zinc-blende AlAs [F-43m], at 6 GPa; DFT (LDA); mean Grüneisen parameter at 300 K: 0.219; heat capacity at constant pressure at 300 K: 43.08 J/(mol K); entropy at 298.15 K: 53.54 J/(mol K); vs experiment: AlAs (F-43m) at ambient pressure: Grüneisen parameter = 0.66 (high-temperature value, thermal expansion), heat capacity = 45.8 J/(mol K) (300 K); AlAs (cubic, F-43m) at ambient pressure: standard entropy = 60.2 J/(mol K) (298 K)
rhombohedral F3 In1 [R3̄c]; DFT-PBEsol; mean Grüneisen parameter at 300 K: 0.511; heat capacity at constant pressure at 300 K: 87.28 J/(mol K); entropy at 298.15 K: 110.60 J/(mol K); vs experiment: heat capacity = 92 J/(mol K) (298 K), standard entropy = 110 J/(mol K) (298 K)
monoclinic Cu2 Ga2 Se3 Te1 [C2]; DFT-r2SCAN; mean Grüneisen parameter at 300 K: 1.075; heat capacity at constant pressure at 300 K: 191.60 J/(mol K); entropy at 298.15 K: 297.92 J/(mol K)
coloradoite (HgTe); DFT-PBEsol; mean Grüneisen parameter at 300 K: 0.546; heat capacity at constant pressure at 300 K: 49.10 J/(mol K); entropy at 298.15 K: 106.42 J/(mol K); vs experiment: Grüneisen parameter = -1.2 (zincblende, low-temperature limit, from thermal expansion), heat capacity = 53.8 J/(mol K) (300 K), standard entropy = 27 cal/(mol K) (298 K)